Q: What does GGA-PBEsol give for CaRh2Si2 (I4/mmm)?
A: The K0 is 134 GPa.

Measurements on unstrained CdS (F-43m) find a volume of 24.81 Å³/atom (diffraction).
Task: estimate the GGA-PBEsol result for cubic CdS (F-43m) (-1% biaxial strain in the (111) plane).
Answer: mean atomic volume 24.6 Å³ per atom

Measurements on LiAlSiO4 (low eucryptite, trigonal) find a density of 2.67 g/cm³ (293 K).
Q: What does r²SCAN give for alpha-LiAlSiO4 (R3)?
A: The mass density is 2.67 g/cm3, the energy above the convex hull of competing phases is -24 meV per atom and the cohesive energy (E_coh) is 6.07 eV per atom.

Q: What does r²SCAN give for tetragonal B2 Mg2 Rh5 Ti1 (P4/mbm)?
A: The heat of formation is -0.69 eV per atom.

Q: What does r²SCAN give for orthorhombic Ca2 Cu1 Ge3 Pd2 (Amm2)?
A: The mean atomic volume is 19.4 Å³ per atom.

Q: What does DD-RSH-CAM with spin-orbit coupling give for orthorhombic Ca1 Li1 Sb1 (Pnma)?
A: The calculated bandgap is 1.11 eV.

In experiments on unstrained Rb2Se (Fm-3m), the volume is 42.97 Å³/atom (diffraction).
Task: estimate the r²SCAN result for antifluorite Rb2Se (Fm-3m) (+0.75% biaxial strain in the (001) plane).
Answer: mean atomic volume 43.9 Å³ per atom

Q: What does HSE give for orthorhombic O10 Ra2 Rb1 Ta3 (Amm2)?
A: The net spin moment is 0.00 μB per atom.

Q: What does r²SCAN give for Zr4SnC3 (R-3m)?
A: The mean atomic volume is 15.6 Å³ per atom.

Q: What does PBEsol give for WS2: monolayer WS2 with 3 S removed, structure 6a137d?
A: The E − E_start is -0.07 eV.

Task: estimate the r2SCAN+rVV10 result for KNaTl2Se4 (I422).
Answer: mass density 6.03 g/cm3, energy above the convex hull of competing phases 17 meV per atom and cohesive energy (E_coh) 2.93 eV per atom

Q: What does WC give for ZrSiC2 (P3m1)?
A: The electron band mass is 0.24 m₀.

Task: estimate the r2SCAN+U+rVV10 result for trigonal Cl1 Mn2 N1 (P-3m1).
Answer: mass density 3.90 g/cm3 and density of states at the Fermi energy 0.036 per eV per atom

In experiments on CdF2 (Fm-3m), the thermal conductivity is 4.3 W/(m K) (300 K).
Task: estimate the PET-MAD-S 1.6 (machine-learned potential) result for fluorite CdF2 (Fm-3m).
Answer: average lattice thermal conductivity at 300 K 4.595 W m⁻¹ K⁻¹ and mean κ_lat of the monoisotopic crystal at T = 300 K 4.610 W m⁻¹ K⁻¹

Q: What does GGA-PBEsol give for cubic Lu1 Ru2 Ti1 (Fm-3m)?
A: The DOS near EF (about ±0.4 eV) is 0.575 states/eV per atom, the G_VRH is 76.49 GPa, the E_VRH is 201.4 GPa, the frequency of the highest optical mode at Γ in the computed cell is 212.2 cm⁻¹, the mixing energy relative to LuRu and TiRu in the Pm-3m structure is 63.31 meV per atom and the VRH Poisson's ratio is 0.316.

Task: estimate the Boltzmann equation in PET-OMat, on a structure that the potential relaxed and DFT didn't result for monoclinic Cs2 O7 U2 (C2/m) (temperature: 300).
Answer: Tr(κL)/3 at 300 K (BTE, ML interatomic potential) 1.25 W m⁻¹ K⁻¹, lattice thermal conductivity (LTC) along the highest-LTC direction, MLFF-based BTE, 300 K 1.80 W m⁻¹ K⁻¹, MLIP-BTE phonon thermal conductivity at 300 K, minimised over all directions 0.62 W m⁻¹ K⁻¹, κL,max/κL,min at 300 K (MLIP, BTE) 2.88, κL,avg (300 K, isotopically pure, BTE, MLIP) 1.26 W m⁻¹ K⁻¹ and average phonon linewidth as a percentage of frequency at 300 K from a BTE calculation with a machine learning potential (MLP) 4.6 %